Simulation summary

| Formula | Symmetry | Functional | Result | experiment |
|---|---|---|---|---|
| SeO₃ | P6₃22 | PET-OMat-S (machine-learned potential) | V/N 9.8 Å³/atom | SeO3 (P-421c): volume = 15.32 Å³/atom (diffraction) |
| thallium erbium telluride (TlErTe₂) | R3̄m | r2SCAN+rVV10 | volumetric mass density 7.78 g/cm^3; energy relative to the most stable decomposition products -51 meV atom⁻¹ | density = 7.58 g/cm³ (α-NaFeO2 type, X-ray density) |